{"formula": "tetragonal Zn2STe", "sg": "P-4m2, tetragonal", "xc": "LDA", "volume per atom [Å3/atom]": 22.7}
{"formula": "tetragonal CmCdO2", "sg": "P4/mmm, tetragonal", "xc": "r2SCAN", "volume per atom [Å3/atom]": 15.2}
{"formula": "monoclinic C8H10N8O4Zn2", "sg": "C2/c, monoclinic", "xc": "r2SCAN+rVV10", "volume per atom [Å3/atom]": 12.3, "measured": "volume 12.49 Å³/atom (293 K, diffraction)"}
{"formula": "rhombohedral WMoSi3C5", "sg": "R3m, rhombohedral", "xc": "HSE06", "volume per atom [Å3/atom]": 11.3}